| formula | cell volume V [Å³], measured |
|---|---|
| Al21Pt8 (I41/a, 116 atoms per cell, powder X-ray diffraction) | 1794 |
| Mn2P (hexagonal, P-62m, 9 atoms per cell) | 111.1 |
| KS (P-62m, 12 atoms per cell, X-ray rotation and powder photographs) | 364.6 |
| Er2Ge2O7 (Fd-3m, 88 atoms per cell, powder) | 964.4 |